Computed values

compound & space group & experiment & theory & result \\
\hline
Ba₄Pd₂CuZn & #187 & - & r2SCAN+rVV10 & energy above hull (E_hull) 4 meV per atom; cohesive energy 3.32 eV atom⁻¹; density 5.08 g/cm³ \\
RbPbIn₂Br₅ & #36 & - & r2SCAN+rVV10 & energy above hull (E_hull) 97 meV per atom; cohesive energy 2.89 eV atom⁻¹; density 4.39 g/cm³; energy of formation including the spin-orbit interaction -1.009 eV atom⁻¹ \\
Ca₂TiO₄ & #62 & - & DFT (r2SCAN) & energy above hull (E_hull) 0.0 meV per atom; cohesive energy 6.27 eV atom⁻¹; density 3.08 g/cm³ \\
KScGe2Br8 & P-1 & - & r2SCAN+rVV10 & energy above hull (E_hull) 52 meV per atom; cohesive energy 3.32 eV atom⁻¹; density 3.87 g/cm³ \\
LiCuP₄O₁₂ & #9 & - & DFT (r2SCAN) & energy above hull (E_hull) 47 meV per atom; cohesive energy 4.99 eV atom⁻¹; density 2.86 g/cm³ \\
KCaGeBr₅ & #15 & - & r2SCAN+rVV10 & energy above hull (E_hull) 57 meV per atom; cohesive energy 3.36 eV atom⁻¹; density 3.36 g/cm³ \\
K2CuSb & Cmcm & - & r2SCAN+rVV10 & energy above hull (E_hull) 30 meV per atom; cohesive energy 2.58 eV atom⁻¹; density 3.46 g/cm³; energy of formation including the spin-orbit interaction -0.390 eV atom⁻¹ \\
YScO₃ & #74 & YScO3 (perovskite, Pnma): density = 4.931 g/cm³ (from unit-cell volume) & DFT (r2SCAN) & energy above hull (E_hull) 83 meV per atom; cohesive energy 7.12 eV atom⁻¹; density 4.83 g/cm³ \\
π-SnS & P213 & SnS (Pnma): cohesive energy = 682 kJ/mol (heats of formation), density = 5.08 g/cm³ (288 to 298 K), formation enthalpy = -100 kJ/mol, or -0.518 eV/atom (298 K) & r2SCAN+rVV10 & energy above hull (E_hull) 7 meV per atom; cohesive energy 3.79 eV atom⁻¹; density 4.99 g/cm³; energy of formation including the spin-orbit interaction -0.505 eV atom⁻¹ \\
C₈H₁₄O₄ & #14 & - & r2SCAN+rVV10 & energy above hull (E_hull) 148 meV per atom; cohesive energy 4.49 eV atom⁻¹; density 1.28 g/cm³ \\
Na₃NiH₅ & #63 & - & DFT (r2SCAN) & energy above hull (E_hull) 9 meV per atom; cohesive energy 2.42 eV atom⁻¹; density 2.29 g/cm³ \\
K2LiVF6 & Fm-3m & - & r2SCAN+U & energy above hull (E_hull) 0.0 meV per atom; density 3.26 g/cm³ \\
KLuCr₂O₈ & #164 & - & DFT (r2SCAN) & energy above hull (E_hull) 0.0 meV per atom; cohesive energy 5.29 eV atom⁻¹; density 3.63 g/cm³ \\
SnH₅C₂PO₃ & #9 & - & r2SCAN+rVV10 & energy above hull (E_hull) 17 meV per atom; cohesive energy 4.50 eV atom⁻¹; density 2.84 g/cm³; energy of formation including the spin-orbit interaction -0.947 eV atom⁻¹ \\
Co₃Mn₃Nb₂O₁₆ & #1 & - & r2SCAN+U & energy above hull (E_hull) 95 meV per atom; density 5.10 g/cm³ \\
Ba₃Sr₃As₂P₄ & #189 & - & r2SCAN+rVV10 & energy above hull (E_hull) 81 meV per atom; cohesive energy 3.94 eV atom⁻¹; density 4.13 g/cm³ \\
C₁₅H₉I₂N & #2 & - & r2SCAN+rVV10 & energy above hull (E_hull) 260 meV per atom; cohesive energy 5.26 eV atom⁻¹; density 2.31 g/cm³; energy of formation including the spin-orbit interaction 0.089 eV atom⁻¹ \\
TlHgFeF6 & P-31c & - & r2SCAN+U & energy above hull (E_hull) 46 meV per atom; density 5.88 g/cm³; energy of formation including the spin-orbit interaction -2.100 eV atom⁻¹ \\
K2SrNb6Cl18 & R-3 & - & DFT (r2SCAN) & energy above hull (E_hull) 0.0 meV per atom; cohesive energy 4.25 eV atom⁻¹; density 3.39 g/cm³ \\
FrLaHgS₃ & #63 & - & r2SCAN+rVV10 & energy above hull (E_hull) 0.0 meV per atom; density 5.89 g/cm³; energy of formation including the spin-orbit interaction -1.552 eV atom⁻¹ \\
AuHI & Fmmm & - & r2SCAN+rVV10 & energy above hull (E_hull) 24 meV per atom; cohesive energy 2.53 eV atom⁻¹; density 7.77 g/cm³; energy of formation including the spin-orbit interaction 0.008 eV atom⁻¹ \\
K₂WO₄ & #12 & density = 4.208 g/cm³ (monoclinic), formation enthalpy = -1582 kJ/mol (298.15 K, assessed thermochemical value) & DFT (r2SCAN) & energy above hull (E_hull) 0.0 meV per atom; cohesive energy 5.38 eV atom⁻¹; density 4.24 g/cm³; energy of formation including the spin-orbit interaction -2.366 eV atom⁻¹ \\
CsK₂Ag₃Bi₂ & #166 & - & r2SCAN+rVV10 & energy above hull (E_hull) 0.0 meV per atom; cohesive energy 2.49 eV atom⁻¹; density 6.03 g/cm³; energy of formation including the spin-orbit interaction -0.325 eV atom⁻¹ \\
AuS & #12 & - & r2SCAN+rVV10 & energy above hull (E_hull) 6 meV per atom; cohesive energy 3.53 eV atom⁻¹; density 8.99 g/cm³; energy of formation including the spin-orbit interaction -0.088 eV atom⁻¹ \\